First-principles data

r2SCAN run on Hf0.5Zr0.5Ge2 (No. 63), chemically disordered alloy finished: ΔH_f = -0.55 eV per atom
r2SCAN run on Sc4Rh3Al16 (No. 123) finished: ΔH_f = -0.65 eV per atom
revTPSS run on Sb2Ga2PAs3 (F-43m) (remark: doubtful: it includes the strain energy of another functional's geometry) finished: ΔH_f = 0.21 eV per atom
r2SCAN run on La2CuTi3O10 (No. 119) finished: ΔH_f = -3.17 eV per atom
r2SCAN run on Tl2RuW3O12 (No. 12) finished: ΔH_f = -1.88 eV per atom
vdW-DF3-opt2 run on RbZnGaBr6 (P312) finished: ΔH_f = -1.22 eV per atom
LDA run on Ag2SnSeTe2 (No. 36) (remark: doubtful: it includes the strain energy of another functional's geometry) finished: ΔH_f = -0.06 eV per atom
r2SCAN+rVV10 run on Tl2AgI3 (R-3) finished: ΔH_f = -0.59 eV per atom
r2SCAN+U run on LiBa3Pu2O9 (No. 1) finished: ΔH_f = -2.96 eV per atom
r2SCAN+U run on Tl2NiPdCl6 (No. 225) finished: ΔH_f = -0.95 eV per atom
r2SCAN run on Li4RhH4 (No. 87) finished: ΔH_f = -0.46 eV per atom
PBEsol run on Cs2TlAgBr6 (Fm-3m) finished: ΔH_f = -1.03 eV per atom
r2SCAN run on TaWMo2P4 (Amm2) finished: ΔH_f = -0.72 eV per atom
LDA run on wurtzite BP (No. 186) finished: ΔH_f = -0.45 eV per atom; vs expt.: BP (F-43m): formation enthalpy = -115 kJ/mol (from β-rhombohedral boron and white phosphorus, at 298 K, by fluorine combustion calorimetry)
HSE06 run on Nb6WAl (No. 200) (remark: doubtful: it includes the strain energy of another functional's geometry) finished: ΔH_f = -0.14 eV per atom
r2SCAN run on Mg2RhAu4 (No. 139) finished: ΔH_f = -0.40 eV per atom
r2SCAN+U run on CoTa3(PO4)6 (P1) finished: ΔH_f = -2.65 eV per atom
r2SCAN run on L12 ScAl3 finished: ΔH_f = -0.49 eV per atom; vs expt.: formation enthalpy = -174 kJ/mol, or -0.451 eV/atom (L12 ordered cubic, 300 K)
r2SCAN run on BaNi3Sb2 (C2/m) finished: ΔH_f = -0.44 eV per atom
r2SCAN+rVV10 run on Ca4N2HI (No. 166) finished: ΔH_f = -1.19 eV per atom
r2SCAN run on B3AsO6 (No. 15) finished: ΔH_f = -2.13 eV per atom
SCAN run on W2GaSi3 (P4mm) finished: ΔH_f = -0.15 eV per atom
LDA run on In2Bi (No. 194) finished: ΔH_f = 0.01 eV per atom
HSE06 run on LaCuSnS3 (No. 11) finished: ΔH_f = -1.21 eV per atom
r2SCAN+rVV10 run on C24H44Cu2O10 (No. 2) finished: ΔH_f = -0.38 eV per atom
MACE-MPA-0 (machine-learned potential) run on PdAgSn (No. 129) finished: ΔH_f = -0.25 eV per atom
r2SCAN run on SmNiSb2 (No. 129) finished: ΔH_f = -0.80 eV per atom
r2SCAN run on Rh2ZnGe (No. 225) finished: ΔH_f = -0.52 eV per atom
r2SCAN run on MgPd3H (No. 221) finished: ΔH_f = -0.45 eV per atom
HSE06 run on PdCu (R-3m) (remark: doubtful: it includes the strain energy of another functional's geometry) finished: ΔH_f = -0.17 eV per atom; vs expt.: PdCu (Pm-3m): formation enthalpy = -25.3 kJ/mol
PBEsol run on AuSnSb (P213) finished: ΔH_f = -0.15 eV per atom
r2SCAN+rVV10 run on Na4Sr2GeP4 (Cc) finished: ΔH_f = -0.77 eV per atom